Simulation summary

Compound, Space group, Case, Method, Remark, Result, expt.
orthorhombic BaZnOS (010)/cubic CsAu (100) heterostructure, -, -, r2SCAN+rVV10 with HSE06 band edges, -, valence band discontinuity ΔEv (positive if higher in BaZnOS) -0.99 eV; conduction band discontinuity ΔEc (positive if higher in BaZnOS) 1.32 eV, -
tetragonal NbRhO₄, I4₁md, -, r2SCAN, -, atomic volume 11.2 A^3/atom, -
tetragonal SnGa₂CdAs₄, I4̄2m, -, GW (G0W0@HSE06), -, calculated band gap Eg 0.77 eV, -
monoclinic ordered K₀.₅Rb₀.₅TlO, Cm, -, PBEsol, without LO-TO splitting, ω_max(Γ) 357 1/cm, -
chalcopyrite MgSiAs₂, I4̄2d, -, HSE06, -, calculated minimum direct band gap 1.78 eV, band gap 1.83 eV
trigonal ZrLi₂Cl₆, P3̄1c, -, r2SCAN+rVV10, -, electron density-of-states effective mass 12 mₑ; NC (300 K) 1e+21 cm⁻³; ΔE to next CB 0.00 eV; effective mass of holes 1.7 mₑ; mh* (DOS) 3.6 mₑ; effective valence band density of states (300 K) 1.7e+20 cm⁻³, -
tetragonal Ga₂Ir₂La (001), I4/mmm, "Ga-terminated, with 2 Ir beneath and, on the other side, La-terminated, with Ga beneath", r2SCAN, -, average surface energy 1.34 J m⁻²; isotropic part of the mean tensile surface stress 0.5 N/m, -
YSc3(BO3)4, P-1, -, r2SCAN, -, electric field gradient (EFG) Vzz at yttrium nuclei -5.85 ×10²¹ V/m²; ηQ(Y) 0.31, -
orthorhombic AuInSb₂, Pmm2, -, HSE06, "doubtful: the cells may differ in a second way, such as a distortion that only some of them made, so their differences needn't come from the stated change; without LO-TO splitting", ω_max(Γ) 142 1/cm, -
Sr2Hf3S8, C2/m, -, r2SCAN+rVV10 and r2SCAN, -, average energy of the polar longitudinal-optic modes 35 meV, -
VMo2TaTe8, P3m1, -, r2SCAN+rVV10, -, ρ 7.573 g cm⁻³; mean NN distance 2.741 Å; lattice parameter a 3.601 Å; c-axis length 28.20 Å; average distance from the Te site to its 3 nearest neighbors 2.741 Å, -
CsCo2ScCl8, C2/m, -, HSE06, -, largest absolute integrated magnetization in any Co atomic sphere 2.58 μ_B, -
hexagonal GdHBrCl, P6̄m2, -, r2SCAN+rVV10, -, net spin moment 0.00 μB/atom, -
monoclinic Zr₂FeS₄, Cm, -, r2SCAN, -, E above hull 25 meV/atom; atomization energy per atom 5.49 eV atom⁻¹; ρ 4.36 g cm⁻³, -
trigonal Pa₂SrS₆, P3̄1m, -, r2SCAN+rVV10, -, E above hull 17 meV/atom; atomization energy per atom 5.71 eV atom⁻¹; ρ 4.82 g cm⁻³; heat of formation with spin-orbit effects included -1.934 eV atom⁻¹, -
monoclinic BiSbTe₃, P2/m, native Bi interstitial (Biᵢ), r2SCAN+rVV10 with HSE06 band edges, further charges may be stable, zero-phonon energy for hole capture at a centre of charge +1 0.46 eV; relaxation energy for hole capture in charge state +1 0.37 eV; avg. phonon energy (h⁺ capture at q = +1) 9 meV; lower-bound Huang-Rhys factor for capture of a hole by the defect with charge +1 41.2; classical activation barrier to radiationless hole capture at a centre of charge +1 0.00 eV, -
trigonal ordered ScMg₀.₅Zn₁.₅ (101̄0), P3̄m1, "ScZn-terminated, with ScZn beneath and, on the other side, MgZn-terminated, with ScZn beneath", r2SCAN, -, average surface energy 1.38 J m⁻²; isotropic part of the mean tensile surface stress 1.1 N/m, -
CaAu6Al, P4/mmm, -, r2SCAN, -, avg. Bader charge (Ca) 1.49 e; avg. Bader charge (Au) -0.59 e; avg. Bader charge (Al) 2.07 e, -
triclinic C₁₂H₉ClFNO₃, P1̄, -, r2SCAN+rVV10, -, C11 20.1 GPa; C12 10.6 GPa; C13 6.4 GPa; C22 50.1 GPa; C23 7.3 GPa; C33 39.8 GPa, -
rhombohedral Sr₆CaZrB₆O₁₈, R3̄, Zr-site vacancy (V_Zr), r2SCAN with HSE06 band edges, -, "ZPL energy for electron capture by the -3 charge state 3.37 eV; relaxation energy for electron capture in charge state -3 1.35 eV; ⟨ħω⟩ (e⁻ capture, initial q = -3) 78 meV; lower limit on the Huang–Rhys factor for electron capture by a center of charge -3 17.3; classical electron capture barrier ΔEb (initial charge -3) 0.75 eV; luminescence peak if a centre of charge -3 captures an electron radiatively 2.01 eV", -
K2Be3SiAs4, C222, -, r2SCAN, -, electron effective mass along the a axis 0.35 mₑ; electron m* (∥ c) 0.36 mₑ; effective electron mass in the b direction 27 mₑ, -
AcPdSb, P63/mmc, -, r2SCAN+rVV10, -, imaginary part of the interband dielectric function at 3 eV 11; imaginary part of the interband dielectric function at 5 eV 8.3, -
chalcopyrite Ga₀.₅Al₀.₅As (101), I4̄2d, "terminated by half a layer of As, with Ga, As and Al beneath, from the bulk band edges", HSE06, -, conduction band minimum below the vacuum level 3.25 eV, -
Y2O2(O2), C2/m, self-trapped hole, r2SCAN, -, stabilisation energy of the self-trapped state 0.85 eV; level energy relative to the VBM (E − E_VBM) 2.13 eV; energy cost of the lattice distortion 1.28 eV, -